Formula  Space group  Functional  Largest share of its atoms other than O and H that dissolve or leave as gas at pH 1 from −0.7 to 0.7 V [%]  Volume of the solids with oxygen that it turns into where it is least stable at pH 1 from −0.7 to 0.7 V, over its own  Largest driving force to decompose in water at pH 1 from −0.7 to 0.7 V [eV per atom]
orthorhombic potassium palladium telluride (K2Pd3Te4)  Fmmm, #69  a Pourbaix diagram (r2SCAN, with tabulated energies of ions and oxides)  60  0.0  0.62